Within r²SCAN, a random mixed crystal of Nb3Te0.25Pt0.75 in Pm-3n is found to have a formation enthalpy of -0.39 eV per atom.
Within r2SCAN+rVV10, rhombohedral NbHSeS in R3m is found to have a formation enthalpy of -0.94 eV per atom.
tetragonal YNaTe4O10 in P42/nbc was studied in PBE, where its formation enthalpy equals -1.55 eV per atom.
rhombohedral Al3KFr2F12 in R-3m was studied in r²SCAN, where its formation enthalpy equals -3.65 eV per atom.
double perovskite Ti2MnCaO6 in P42mc was studied in r2SCAN+U, where its formation enthalpy equals -3.13 eV per atom.
Ge5Se4Te in Immm was studied in r²SCAN, where its formation enthalpy equals -0.09 eV per atom.
Within r²SCAN, monoclinic NbRuLiNaO6 in Pc is found to have a formation enthalpy of -2.06 eV per atom.
Within r2SCAN+rVV10, monoclinic Sr2Hf2O2F10 in C2/m is found to have a formation enthalpy of -3.85 eV per atom.
In5GaN3Sb3 in P3m1 was studied in MACE-MPA-0 (machine-learned potential), where its formation enthalpy equals 0.06 eV per atom.
monoclinic KAgN2O6 in P21/c was studied in r²SCAN, where its formation enthalpy equals -0.68 eV per atom.
Within optB88-vdW, monoclinic Zr2TiHfS6Se2 in Cm (remark: doubtful: it includes the strain energy of another functional's geometry) is found to have a formation enthalpy of -1.62 eV per atom.
Within HSE06, orthorhombic Ca2Si in Pnma is found to have a formation enthalpy of -0.48 eV per atom. Experimentally, it has a formation enthalpy of -168 kJ/mol (powder, 298 K, Knudsen effusion mass spectrometry and microbalance).
orthorhombic VTi2SiP5 in Pnma was studied in r2SCAN+rVV10, where its formation enthalpy equals -0.80 eV per atom.
Within r2SCAN+rVV10, rhombohedral NiTe in R-3m is found to have a formation enthalpy of -0.18 eV per atom. As measured, NiTe (NiAs type, P63/mmc) has a formation enthalpy of -37.6 kJ/mol (298 K).
Within HSE06, ZrIrAgAl in F-43m is found to have a formation enthalpy of -0.60 eV per atom.
Within r²SCAN, hexagonal AlW4C2As in P-6m2 is found to have a formation enthalpy of 0.13 eV per atom.